r2SCAN+rVV10 predicts that GdCsTe2 in P6_3/mmc has a calculated E_g^dir of 1.64 eV and a calculated E_g (with SOC) of 1.38 eV.
r2SCAN+rVV10 with HSE06 band edges predicts that a film of orthorhombic SrCaSn(001) on hexagonal WSe2(0001) has an E_v(SrCaSn) - E_v(WSe2) of 1.04 eV and an E_c(SrCaSn) - E_c(WSe2) of 0.24 eV.
r2SCAN with HSE06's shift predicts that amorphous Si86Ca8B6 oxynitride with 79% N (remark: a learned potential made the glass) has a calculated Tauc gap of 4.579 eV and a refractive index (633 nm) of 1.938.
DD-RSH-CAM predicts that magnesium on the strontium site in Mg3SrSiN4 in I4_1/a has a transition level ε(0/-) measured from the VBM of 3.91 eV, a transition level ε(0/-) measured down from the CBM of 0.50 eV, a transition level ε(-/2-) measured from the VBM of 4.24 eV and a transition level ε(-/2-) measured down from the CBM of 0.17 eV.
r2SCAN predicts that Cd2OS in I-42d has an average on-site harmonic force constant for cadmium of 116 N/m, an average on-site harmonic force constant for oxygen of 149 N/m and an average on-site harmonic force constant for sulfur of 125 N/m.
r2SCAN+rVV10 gives Na2RbCsI4 in P2/m a formation energy relative to the convex hull of 39 meV atom⁻¹, an E_coh of 2.79 eV atom⁻¹, a mass density of 3.84 g/cm3 and a formation energy with SOC of -1.561 eV atom⁻¹.
r2SCAN predicts that Sr3ScB3O9 in R-3 has a frequency of the most intense Raman mode of 324 cm⁻¹, a percentage of the total Raman spectral area in the strongest line of 22, a scattering efficiency of the strongest Raman line of 29 ×10⁻⁹ per cm per sr, a Raman efficiency summed over all modes of 130 ×10⁻⁹ per cm per sr and an average high-frequency dielectric constant ε_∞ of 3.15.
r2SCAN+rVV10 gives Au2K2Se3 in C2/c a V_zz at the K nucleus of -0.53 ×10²¹ V/m², a potassium electric field gradient (EFG) asymmetry parameter of 0.50, an absolute value of eQV_zz/h at the potassium nucleus of 0.771 MHz and a maximum potassium nuclear quadrupole resonance (NQR) frequency of 0.401 MHz.
r2SCAN with HSE06 band edges predicts that a strontium vacancy in SrO3 in Aea2 (in equilibrium with the phases into which the crystal would decompose) (remark: further charges may be stable) has an E_form at the VBM (q = +1) of 1.52 eV, an E_form at the VBM (q = 0) of 2.24 eV and an E_form at the VBM (q = -2) of 4.80 eV.
r2SCAN predicts that Zn3V4Sc2C3 in C2/c has a heat of formation of -0.57 eV atom⁻¹.
LDA predicts that substitutional phosphorus on the tellurium site (site 2 of 3) in Sb4Te3 in C2/m (1 in 18) has a calculated HOMO-LUMO energy gap ΔE_HL of 0.000 eV.
r2SCAN+rVV10 predicts that Mo3KTe3 in P6_3/m has a volume of 26.4 Å³ per atom.
r2SCAN gives Pd7La3Ge2 in I4/mmm a g(E_F) of 0.54 per eV per atom.
r2SCAN gives ScMnZnS4 in Imma a g(E_F) of 0.18 per eV per atom.
r2SCAN+rVV10 gives C2/m TaSb2(001) on Imma Zn2SnO4(100) [spinel (110)], fit 2 a minimum distance across the interface d_min of 1.84 Å and an interface dipole of -1.03 eV.
PBEsol gives the (11-20) Pb2SrTe3 surface in P-3m1 (9.2 Å film) a surface IP of 4.64 eV.
r2SCAN+rVV10 predicts that MgSrBaAsP in Cmc2_1 (remark: without LO-TO splitting) has a top zone-centre optical mode of 283 cm⁻¹.
mBJ+SOC gives SnMgN2 in R3m a calculated direct band gap of 0.668 eV. Experimentally, SnMgN2 (alloy, Fm-3m) has a band gap of 2.3 eV.
r2SCAN+rVV10 predicts that a film of orthorhombic NiGe(001) on hexagonal LaZn5(10-10) has a work of separation W_sep of 2.63 J/m2, a minimum distance across the interface d_min of 2.35 Å and a contact potential difference Φ(NiGe) − Φ(LaZn5) of 1.46 eV.
r2SCAN+rVV10 with HSE06 band edges gives a film of cubic K2SiF6(111) on cubic Rb2Se(111) an E_v(K2SiF6) - E_v(Rb2Se) of -6.32 eV and an E_c(K2SiF6) - E_c(Rb2Se) of 1.25 eV.
PBEsol predicts that BaAl2Ga2O7 in P63/m (at 4.5 GPa) has a Debye temperature from elastic wave velocities of 564.1 K.
r2SCAN predicts that TiZr2 in P-62m has a calculated electronic band gap of 0.00 eV.
r2SCAN+rVV10 gives Zr4LaSe8 in R-3m a La 5d PDOS per atom integrated over occupied states of 1.9, a La 4f PDOS per atom integrated over occupied states of 0.3, a centroid of the occupied La 4f PDOS (E_F = 0) of -2.47 eV, a Zr 4d PDOS per atom integrated over occupied states of 2.8, a Se 4p PDOS per atom integrated over occupied states of 4.5 and a centroid of the occupied Se 4p PDOS (E_F = 0) of -3.83 eV.
r2SCAN gives Nb4NiB in P4/mcc a heat of formation of -0.33 eV atom⁻¹.
r2SCAN gives a neutral In-on-Cu antisite in Cu2InO4 in I41/a (28-atom cell, from the pure elements) an E_form of -1.09 eV.
r2SCAN gives GaPd2La in Pnma a shear modulus of 30 GPa and a tensile modulus of 83 GPa.
r2SCAN gives AlW2Ge3 in P4mm a plasma frequency ω_p of 3.61 eV, an RMS Fermi velocity of 4.73 ×10⁵ m/s, an electrical resistivity times electron MFP of 18.5 ×10⁻¹⁶ Ω m², an ω_p,min of 2.42 eV, an ω_p,max of 4.07 eV and a product of resistivity and electron mean free path along the most favourable axis of 14.6 ×10⁻¹⁶ Ω m².
PBEsol predicts that Al2YGe2 in P-3m1 has a basal-plane ρ_e-ph at 300 K of 11.42 uOhm cm, a phonon-limited resistivity along the c axis at 300 K of 93.23 uOhm cm, a dimensionless electron–phonon coupling λ_el-ph of 0.285 and an electron mean free path at 300 K of 11.17 nm.
r2SCAN+rVV10 shifted to the HSE06 gap predicts that chalcopyrite CdGeAs2 in I-42d has a refractive index perpendicular to the c axis at 589 nm of 4.65 and an index of refraction along c at a wavelength of 589 nm of 4.79. Experiment gives it a refractive index of 3.5046 (single crystal, at 10600 nm, in the basal plane) and a refractive index of 3.5911 (single crystal, at 10600 nm, along c).
r2SCAN+rVV10 gives C5H11NO2S in P2_1 a calculated electronic band gap of 4.49 eV.
r2SCAN predicts that monoclinic NbAlO4 has a formation energy relative to the convex hull of 51 meV atom⁻¹, an E_coh of 6.60 eV atom⁻¹ and a mass density of 4.31 g/cm3.
r2SCAN+SOC predicts that CuLaOS in P4/nmm (at 5 GPa) has a calculated direct band gap of 1.886 eV. Measurements on CuLaOS (P4/nmm) at ambient pressure find a band gap of 3.1 eV (298 K).